Q: What does HSE12+SOC give for hafnium molybdenum niobium nitride (HfMo2NbN4) [Pmm2]?
A: The theoretical energy gap is 0.00 eV.

Task: estimate the r2SCAN+SOC result for electrons in Cu2Nb8O21 [C2/m] (remark: The undoped crystal's own electrons and holes change the coefficient by 10 μV/K or more up to 10¹⁹ per cm³ at 900 K, and the second set's often at heavier doping and lower temperature too. Those values hang on the gap, and on giving electrons and holes the same relaxation time. r2SCAN usually makes a gap too narrow. HSE06 gives these bands a gap of 2.09 eV).
Answer: maximum power factor divided by relaxation time at 300 K 11 ×10¹⁰ W/(m K² s), maximum power factor divided by relaxation time at 600 K 13 ×10¹⁰ W/(m K² s) and maximum power factor divided by relaxation time at 900 K 13 ×10¹⁰ W/(m K² s)

Q: What does r2SCAN+U give for Mg6VO8 [Fm-3m]?
A: The depth of the opposite-spin VBM below the overall VBM is 1.80 eV and the energy separation between the spin-up and spin-down conduction band minima is 0.70 eV.

Task: estimate the r2SCAN meta-GGA result for Eu3P6O6N8 [P-3].
Answer: zz component of the P electric-field-gradient tensor in its principal axis system 4.47 ×10²¹ V/m², asymmetry parameter η of the P EFG tensor 0.18, zz component of the O electric-field-gradient tensor in its principal axis system 8.14 ×10²¹ V/m², asymmetry parameter η of the O EFG tensor 0.13, modulus of the oxygen nuclear quadrupole coupling e²Qq/h 5.04 MHz and highest ν_NQR(O) 1.51 MHz

Task: estimate the r2SCAN meta-GGA result for RbClO3 [R3m].
Answer: energy above the ground-state hull 97 meV atom⁻¹, cohesive energy E_c 2.92 eV per atom and D_calc 3.24 g/cc
Experimentally, it has a density of 3.19 g/cm³ (298 K).

Q: What does r2SCAN with HSE06 band edges give for a vacant Al site in barium aluminum sulfide (BaAl4S7) [Pmn21] (4b lattice site, (x, y, z) = (0.25, 0.18, 0.42), growth limit where this defect forms most easily)?
A: The formation energy (charge +3, Fermi level at VBM) is -0.39 eV, the formation energy (charge +2, Fermi level at VBM) is -0.12 eV, the formation energy (charge +1, Fermi level at VBM) is 0.57 eV, the formation energy (charge 0, Fermi level at VBM) is 2.22 eV, the formation energy (charge -1, Fermi level at VBM) is 3.33 eV and the formation energy (charge -2, Fermi level at VBM) is 5.78 eV.

Q: What does r2SCAN with HSE06 band edges give for substitutional C on the P site in magnesium phosphide (Mg3P2) [Ia-3] (8a site (0, 0, 0), most favorable growth conditions for the defect) (remark: further charges may be stable)?
A: The formation energy (charge 0, Fermi level at VBM) is 2.20 eV and the formation energy (charge -1, Fermi level at VBM) is 2.74 eV.

Task: estimate the r2SCAN+U result for lithium manganese fluoride (Li2MnF6) [P-3m1].
Answer: compression modulus 55 GPa

Q: What does r2SCAN meta-GGA give for Na2RbSbF6 [R3]?
A: The effective mass of electrons is 0.97 m0.

Q: What does r2SCAN meta-GGA give for a neutral vacant Ir site (site 3 of 3) in intermetallic MnIr7 [I4/mmm] (32-site supercell)?
A: The average outward displacement of the defect's nearest neighbors is -0.025 angstrom and the largest displacement of a host atom is 0.092 angstrom.

Task: estimate the r2SCAN+rVV10 result for Pt2AgSe2S2 [P2/m].
Answer: compression modulus 92 GPa

Task: estimate the r2SCAN meta-GGA result for intermetallic Fe2Ni3Pt3 [Im-3m].
Answer: enthalpy of formation -0.24 eV per atom

Task: estimate the r2SCAN meta-GGA result for indium sulfide (InS) [C2/m].
Answer: enthalpy of formation -0.69 eV per atom
In experiments on InS (Pnnm), the formation enthalpy is -138.1 kJ/mol (298.15 K).

Task: estimate the r2SCAN meta-GGA result for nickel germanide (Ni5Ge2) [P63cm].
Answer: mean atomic volume 11.5 Å³/atom

Task: estimate the HSE06 hybrid DFT result for Cu2AsO5 [Cmcm].
Answer: theoretical energy gap 1.12 eV

Task: estimate the HSE06 hybrid DFT result for barium erbium indium sulfide (Ba2ErInS5) [Cmc21] (remark: 4f levels left out).
Answer: theoretical energy gap 2.75 eV

Q: What does r2SCAN meta-GGA give for MgRh4Ga3 [Pmmm]?
A: The intensity reflection coefficient at 450 nm is 50 %, the intensity reflection coefficient at 550 nm is 49 %, the intensity reflection coefficient at 633 nm is 50 % and the intensity reflection coefficient at 650 nm is 50 %.

Q: What does r2SCAN+rVV10 give for ordered SrTe0.25S0.75 [R-3m] (evaluated at temperature T = 600 K)?
A: The third-order anharmonic force in classically sampled thermal configurations as a percent of the harmonic force is 26, the four-phonon share of heat-carrying phonon scattering in per cent is 13 and the 100 × κ_C/(κ_P + κ_C) is 7.

Task: estimate the r2SCAN meta-GGA result for ScBaSiF [P4/nmm] ((100) in-plane biaxial strain of -0.75%).
Answer: theoretical minimum direct band gap 0.845 eV

Q: What does r2SCAN+D4 give for the (0001) facet of Th2CH2 [P-3m1]?
A: The electron work function is 3.11 eV.

Q: What does r2SCAN meta-GGA give for intermetallic Ca3CuAu [C2/m]?
A: The mean Bader basin volume V_Bader of Ca is 19.2 Å³, the mean Bader basin volume V_Bader of Cu is 33.1 Å³ and the mean Bader basin volume V_Bader of Au is 46.4 Å³.

Q: What does r2SCAN meta-GGA give for barium neptunium oxide (Ba2NpO4) [I4/mmm]?
A: The energy above the ground-state hull is 15 meV atom⁻¹, the cohesive energy E_c is 6.05 eV per atom, the D_calc is 7.21 g/cc and the DFT+SOC formation energy is -3.227 eV per atom.

Q: What does r2SCAN+rVV10 give for C7H3Cl2NO [P-1]?
A: The density of states effective mass for electrons is 3.8 m0, the conduction-band effective DOS at 300 K is 1.9e+20 cm^-3, the energy separation to the next conduction band is 0.03 eV, the m_h* is 8.5 m0, the m_dh* is 7.9 m0 and the valence-band effective DOS at 300 K is 5.6e+20 cm^-3.

Task: estimate the r2SCAN meta-GGA result for TaVRhPt [Pmmm].
Answer: net spin moment 0.00 μ_B/atom

Task: estimate the DFT (PBEsol) result for uranium oxide (U3O8) [Cmmm] ((010) in-plane biaxial strain of +0.75%).
Answer: mean atomic volume 15.1 Å³/atom
Experimentally, unstrained U3O8 (C222) has a volume of 15.08 Å³/atom (diffraction).

Q: What does r2SCAN meta-GGA give for Cr3CAs [Cmcm]?
A: The net spin moment is 0.60 μ_B/atom.

Q: What does r2SCAN meta-GGA give for VPd5Pt4 [C2/m]?
A: The d ln M/d ln V is 2.56 and the bulk modulus is 217 GPa.

Q: What does r2SCAN+U+rVV10 give for FeTe3O7Cl [P21/c]?
A: The effective mass of electrons is 46.00 m0.

Q: What does r2SCAN+rVV10, corrected for spin-orbit coupling give for rhombohedral Bi2Te3?
A: The enthalpy of formation is -0.19 eV per atom.
When it is measured, the formation enthalpy is -78.2 kJ/mol, or -0.162 eV/atom.

Task: estimate the r2SCAN+rVV10 shifted to the HSE06 gap result for Cd2Cs3Br2Cl5 [I4/mmm].
Answer: ordinary index n_o at 589 nm (E ⊥ c) 1.80 and index of refraction along c at a wavelength of 589 nm 1.82

Task: estimate the DFT (PBEsol) result for intermetallic Ir4Ni4Pd [I4/mmm].
Answer: mean atomic volume 12.6 Å³/atom

Q: What does HSE06 hybrid DFT give for gallium aluminum indium nitride (GaAlIn2N4) [Pc]?
A: The theoretical energy gap is 2.29 eV.